Formula, Space group, Case, expt., Theory, Remark, Maximum zone-center phonon frequency (no LO-TO splitting) [1/cm]
NiAgCu2, "I4/mmm, tetragonal", -, -, r²SCAN, without LO-TO splitting, 242
rubidium hexachloroplumbate, "Fm-3m, cubic", -, -, GGA-PBEsol, without LO-TO splitting, 271
NbP, P-6m2, -, "NbP (I41md): highest zone-centre phonon = 391 cm⁻¹ (single crystal, Raman at room temperature)", r²SCAN, without LO-TO splitting, 366
KNa2(BF4)3, "C222, orthorhombic", -, -, r2SCAN+rVV10, without LO-TO splitting, 1114
Ga2AlP2Sb, "P3m1, trigonal", -, -, GGA-PBEsol, without LO-TO splitting, 418
B2AsSb, "P-4m2, tetragonal", +2.4% biaxial strain in the (001) plane, -, PET-MAD-S 1.6 (machine-learned potential), without LO-TO splitting, 672
ScAlN2, P-4m2, -, -, PET-MAD-S 1.6+D3(BJ) (machine-learned potential), without LO-TO splitting, 688
Zn3NSb, "Pm-3m, cubic", -, -, GGA-PBEsol, without LO-TO splitting, 343
wurtzite InP, P63mc, -, "InP (F-43m): highest zone-centre phonon = 304 cm⁻¹ (at room temperature, by Raman scattering, on a single crystal)", GGA-PBEsol, without LO-TO splitting, 326
CdCl2-type cadmium bromide, -, at 1 GPa, -, PBE+D3(BJ), without LO-TO splitting, 162
antifluorite lithium selenide, -, -, -, GGA-PBE, without LO-TO splitting, 338
VCd3, "I4/mmm, tetragonal", -, -, GGA-PBEsol, without LO-TO splitting, 171
copper(II) sulfide, "P6_3/mmc, hexagonal", -, "CuS (hexagonal, P63/mmc): highest zone-centre phonon = 474 cm⁻¹ (film, Raman spectroscopy)", PET-OMat-S (machine-learned potential), without LO-TO splitting, 252
LiYSe2, "R-3m, rhombohedral", -, -, GGA-PBEsol, without LO-TO splitting, 268
Hg2STe, "R3m, rhombohedral", -, -, GGA-PBEsol, without LO-TO splitting, 239
In(TeO3)F, "P2_1/c, monoclinic", -, -, r2SCAN+rVV10, without LO-TO splitting, 719
BeHfF6, "Cmcm, orthorhombic", -, -, r²SCAN, without LO-TO splitting, 857
NbCu2Ir, "P4/mmm, tetragonal", -, -, PET-MAD-S 1.6 (machine-learned potential), without LO-TO splitting, 221
half-Heusler ScNiSb, -, -, -, GGA-PBEsol, without LO-TO splitting, 247
Sr3Lu(PO4)3, R3c, -, -, r²SCAN, without LO-TO splitting, 1123
lithium barium fluoride, "Pm-3m, cubic", +1% uniaxial strain along [001], -, GGA-PBEsol, without LO-TO splitting, 402
LiHg, Pm-3m, on the lattice of LiPb, -, GGA-PBEsol, without LO-TO splitting, 175
sodium hexafluoroscandate, "Fm-3m, cubic", -, -, r2SCAN+rVV10, without LO-TO splitting, 578
Ti3AlC, "Pm-3m, cubic", -, -, GGA-PBE, without LO-TO splitting, 682